DFT results

Compound & Space group & Case & Theory & Remark & Result & measured \\
\hline
NbRuCoPt & Pmmm, No. 47 & +1.5% (001) biaxial strain & r²SCAN & - & density of states within about 0.2 eV of the Fermi level 0.650 states/eV per atom; mean Fermi velocity 3.924 10⁵ m/s; energy relative to the unstrained cell 8.981 meV/atom; mean in-plane stress, positive in tension 6.835 GPa & - \\
CaAg (001)/SnO (001) & - & - & r²SCAN+rVV10 & this method failed a lab check: work of separation & work of separation 0.708 J/m² & - \\
HoVO4 & I41/amd & - & vdW-DF-cx & - & elastic constant C33 321 GPa; elastic constant C44 47.2 GPa; elastic constant C66 17.8 GPa & C33 310.5 GPa, C44 48.5 GPa, C66 16.07 GPa \\
hexagonal LiO & P6$_{3}$/mmc, No. 194 & uniaxial [1-100] strain of -1.5% & HSE & - & onset of strong absorption (10 per μm) 7.014 eV; reflectance at 589 nm 5.582 %; refractive index at 589 nm 1.619; extinction coefficient at 589 nm 0.000; refractive index at 193 nm 1.784; extinction coefficient at 193 nm 0.103 & - \\
Ni3Sn4 & C2/m & neutral Sn vacancy, site 4i at 0.17 0 0.81, Sn-rich & r²SCAN & - & unrelaxed formation energy 2.16 eV; change of net moment 0.0 μB & - \\
Y6O5F8 & P21212 & - & r²SCAN & - & energy above hull 13 meV/atom; cohesive energy 6.68 eV/atom; density 5.11 g/cm³ & - \\
Na2Li4AcScP4 & C2/m & - & GGA-PBEsol & - & volume 18 Å³/atom & - \\
Ti$_{2}$VMo$_{2}$ & R-3m, No. 166 & - & r²SCAN & - & nearest neighbours (Mo–Mo) 2.60 Å; nearest neighbours (Ti–Mo) 2.66 Å; nearest neighbours (V–Mo) 2.73 Å & - \\